With HSE06+BSE, we obtain for TiO2 (Cmc21) an Eb (lowest direct exciton) of 1.217 eV, a lowest optically allowed excitonic transition energy of 3.773 eV and a BSE refractive index at 589 nm of 1.918. Experimentally, TiO2 (phase not stated) has a refractive index of 2.71 (average index). Experimentally, TiO2 (rutile, P42/mnm) has an exciton binding energy of 4 meV (1.6 K, approximate, 1s exciton peak below main edge, wavelength-modulated optical absorption). Calculations on fcc Ar with HSE06+BSE (remark: doubtful: the result may owe much to the strain of another method's geometry) yield an Eb (lowest direct exciton) of 2.546 eV, a lowest optically allowed excitonic transition energy of 7.617 eV and a BSE refractive index at 589 nm of 1.384. In experiments on Ar (Fm-3m), the exciton binding energy is 2.36 eV (solid, depends on the exciton model applied) and the refractive index is 1.29 (solid, at 488 nm, 60 K). Calculations on orthorhombic SbF3 (Cmcm) with HSE06+BSE yield an Eb (lowest direct exciton) of 0.783 eV, a lowest optically allowed excitonic transition energy of 4.412 eV and a BSE refractive index at 589 nm of 1.960. In the lab, SbF3 (Ama2) shows a refractive index of 1.615 (powder, at 589 nm, middle principal value, grain immersion in white light). With HSE06+BSE, we obtain for cubic perovskite CsMgCl3 (Pm-3m) an Eb (lowest direct exciton) of 0.724 eV, a lowest optically allowed excitonic transition energy of 4.969 eV and a BSE refractive index at 589 nm of 1.848. With HSE06+BSE, we obtain for zircon-type LuPO4 (I41/amd) (remark: doubtful) an Eb (lowest direct exciton) of 1.833 eV, a lowest optically allowed excitonic transition energy of 6.261 eV and a BSE refractive index at 589 nm of 1.842. In experiments on it, the refractive index is 1.855 (at 589 nm, along c). With HSE06+BSE, we obtain for ceria (CeO2) (Fm-3m) (+2.4% uniaxial strain along [110], other dimensions held) (remark: doubtful) an Eb (lowest direct exciton) of 0.430 eV, a lowest optically allowed excitonic transition energy of 3.102 eV and a BSE refractive index at 589 nm of 2.793. Experimentally, unstrained CeO2 (Fm-3m) has a refractive index of 2.42 (at 589 nm). With HSE06+BSE, we obtain for trigonal Mg2CaP2O8 (P-3) an Eb (lowest direct exciton) of 1.135 eV, a lowest optically allowed excitonic transition energy of 5.673 eV and a BSE refractive index at 589 nm of 1.643. Calculations on Ca3NbVO8 (Cm) with HSE06+BSE yield an Eb (lowest direct exciton) of 2.039 eV, a lowest optically allowed excitonic transition energy of 3.789 eV and a BSE refractive index at 589 nm of 1.990. Calculations on monoclinic TiK2F4Cl2 (C2/m) with HSE06+BSE yield an Eb (lowest direct exciton) of 2.583 eV and a lowest optically allowed excitonic transition energy of 2.829 eV. Calculations on LiNCO (R3m) with G0W0+BSE yield an Eb (lowest direct exciton) of 2.451 eV, a lowest optically allowed excitonic transition energy of 6.400 eV and a BSE refractive index at 589 nm of 1.593. Calculations on tetragonal SnTiO4 (I-4m2) (biaxially strained by +4.5% in the (001) plane) with HSE06+BSE yield an Eb (lowest direct exciton) of 0.702 eV, a lowest optically allowed excitonic transition energy of 3.385 eV and a BSE refractive index at 589 nm of 2.329. With HSE06+BSE, we obtain for α-CO an Eb (lowest direct exciton) of 5.155 eV, a lowest optically allowed excitonic transition energy of 2.953 eV and a BSE refractive index at 589 nm of 1.551. In the lab, CO (P213) shows a refractive index of 1.3 (film, at 632.8 nm, 20 K, laser interferometry). Calculations on monoclinic BaGeAs2O8 (C2/m) (biaxially strained by -1% in the (001) plane) with HSE06+BSE yield an Eb (lowest direct exciton) of 0.721 eV, a lowest optically allowed excitonic transition energy of 4.562 eV and a BSE refractive index at 589 nm of 1.846. Calculations on monoclinic TiSi2O6 (C2) with G0W0+BSE yield an Eb (lowest direct exciton) of 2.238 eV, a lowest optically allowed excitonic transition energy of 5.994 eV and a BSE refractive index at 589 nm of 1.665. Calculations on tetragonal ZrKCs2OF5 (I4mm) with G0W0+BSE yield an Eb (lowest direct exciton) of 3.543 eV, a lowest optically allowed excitonic transition energy of 6.758 eV and a BSE refractive index at 589 nm of 1.540. Calculations on Ruddlesden-Popper TiSr2O4 ([001], [110] shear strain component = +2.25%) with HSE06+BSE yield an Eb (lowest direct exciton) of 0.495 eV and a BSE refractive index at 589 nm of 2.247. Calculations on triclinic C10H16N2O2 (P-1) (1 GPa) with HSE06+BSE yield an Eb (lowest direct exciton) of 1.446 eV, a lowest optically allowed excitonic transition energy of 2.759 eV and a BSE refractive index at 589 nm of 1.833. Calculations on C7H6FN3O4S2 (P1) (-1.2% biaxial strain in the (001) plane) with HSE06+BSE yield an Eb (lowest direct exciton) of 1.646 eV, a lowest optically allowed excitonic transition energy of 3.272 eV and a BSE refractive index at 589 nm of 1.875. With G0W0+BSE, we obtain for wolframite-type TaScO4 (uniaxial strain ∥ [010]: -2%) an Eb (lowest direct exciton) of 0.669 eV and a BSE refractive index at 589 nm of 2.205. Calculations on rhombohedral CB4Cl6O (R3m) ([0001], [11-20] shear strain component = +4.5%) with HSE06+BSE yield an Eb (lowest direct exciton) of 2.463 eV, a lowest optically allowed excitonic transition energy of 3.560 eV and a BSE refractive index at 589 nm of 1.824. Calculations on anatase-type ZrO2 (I41/amd) (biaxially strained by +1.2% in the (110) plane) with HSE06+BSE yield an Eb (lowest direct exciton) of 0.533 eV, a lowest optically allowed excitonic transition energy of 5.210 eV and a BSE refractive index at 589 nm of 2.152. Measurements on unstrained ZrO2 (cubic, Fm-3m) find a refractive index of 2.18 (single crystal, at 589 nm, synthetic gem cubic zirconia). Calculations on Rb2H2S (I4/mmm) with HSE06+BSE yield an Eb (lowest direct exciton) of 1.003 eV, a lowest optically allowed excitonic transition energy of 3.244 eV and a BSE refractive index at 589 nm of 2.087. Calculations on monoclinic H3PO4 (Cm) with HSE06+BSE yield an Eb (lowest direct exciton) of 1.441 eV, a lowest optically allowed excitonic transition energy of 6.785 eV and a BSE refractive index at 589 nm of 1.587. Measurements on H3PO4 (P21/c) find a refractive index of 1.455 (at 589 nm, least principal value). Calculations on BaSr2MgSi2O8 (P-3m1) with HSE06+BSE yield an Eb (lowest direct exciton) of 0.790 eV, a lowest optically allowed excitonic transition energy of 6.021 eV and a BSE refractive index at 589 nm of 1.830.